Calculated properties

We ran DFT-HSE06 on Co$_3$Ir (P$\bar{6}$m2) and found that its volume is 12.8 Å³ per atom. We ran DFT-PBEsol on Zn$_2$SiO$_4$-II (-3% uniaxial strain parallel to [001]) and found that its volume is 11.3 Å³ per atom. Experiment gives unstrained Zn2SiO4 (R-3) a volume of 12.52 Å³/atom (diffraction). We ran DFT-r2SCAN on CaAu5 (F-43m) and found that its volume is 19.7 Å³ per atom. When Sn$_4$Ge$_2$Se$_3$Te$_3$ (P2/m) (pressurized to 4 GPa) is calculated with DFT-r2SCAN, the volume is 26.0 Å³ per atom. We ran DFT-r2SCAN on SiO$_2$ (I4$_1$/amd) and found that its volume is 8.5 Å³ per atom. In the lab, SiO2 (P3121) shows a volume of 12.62 Å³/atom (diffraction). We ran DFT-r2SCAN on Ca$_4$LaAg$_2$ (P2$_1$/m) and found that its volume is 33.0 Å³ per atom. We ran r2SCAN+rVV10 on SnSb$_5$Te$_4$ (I4/mmm) and found that its volume is 30.5 Å³ per atom. We ran DFT-r2SCAN on NaZn$_2$GaO$_4$ (I$\bar{4}$2m) and found that its volume is 12.2 Å³ per atom.